Simulation summary

orthorhombic C2H2Cl2Cu2N3 in Pnna, No. 52 / r²SCAN+rVV10 / energy above hull 143 meV/atom / cohesive energy 4.36 eV/atom / density 3.12 g/cm³
GaS in R-3m, Mo substituting for S, 1 in 14 / PBE0 / net spin moment of the cell 2 μB / largest spin moment on one atom 1.826 μB
orthorhombic Mg2GaSbN4 in Pmn21, No. 31 / DFT-r2SCAN / electron Frohlich coupling 0.482 / electron polaron binding 41 meV / electron polaron mass 0.22 m_e / hole Frohlich coupling 1.62 / hole polaron binding 141 meV / hole polaron mass 2.8 m_e
pyrite-type osmium disulfide in Pa-3, No. 205 / r²SCAN+D4 / volume 14.8 Å³ per atom; vs measured: volume = 14.79 Å³/atom (diffraction)
cubic ordered Cd0.75Zn0.25Te in P-43m, No. 215, tellurium-on-cadmium antisite (TeCd) / r²SCAN+rVV10 with HSE06 band edges (remark: further charges may be stable) / transition level above valence band (+2/+1) 0.18 eV / transition level below conduction band (+2/+1) 1.53 eV / transition level above valence band (+1/0) 0.47 eV / transition level below conduction band (+1/0) 1.24 eV / transition level above valence band (0/-2) 1.35 eV / transition level below conduction band (0/-2) 0.36 eV
tetragonal Al4C2SeS in I-4, No. 82 / r²SCAN shifted to the HSE06 gap / calculated onset above band gap 1.51 eV / onset of direct absorption at 10 per μm 4.53 eV / direct absorption at 589 nm 0.00 per μm / efficiency of an ideal solar cell 0.5 μm thick by direct absorption 1.2 %
tetragonal manganese boride (Mn3B2) in P4/mbm, No. 127 / DFT-r2SCAN / reflectance (450 nm) 51 % / reflectance (550 nm) 59 % / reflectance (633 nm) 63 % / reflectance (650 nm) 63 %
Y2ScSe4 in Imma / r²SCAN+rVV10 / width of hyperbolic range 0.06 eV / mean interband ε2 from 800 to 2500 nm 0.53
rhombohedral Mg4AgAu3 intermetallic in R-3m, No. 166 / DFT-r2SCAN / nearest neighbours (Mg–Au) 2.80 Å / nearest neighbours (Mg–Ag) 2.85 Å
monoclinic C16H10ClN3O2Zn in P21/m, No. 11 / r²SCAN+rVV10 / shear modulus 10.3 GPa / Young's modulus 27.1 GPa / Poisson ratio 0.32 / density 1.91 g/cm³ / hydrostatic bulk modulus 18.7 GPa / universal anisotropy index 14
rhombohedral potassium indium fluoride (KInF3) in R3, No. 146 / DFT (LDA) / formation energy -2.63 eV per atom
wurtzite LaN in P63mc / DFT-r2SCAN / formation energy -1.50 eV per atom; vs measured: LaN (Fm-3m): formation enthalpy = -71.5 kcal/mol (298 K)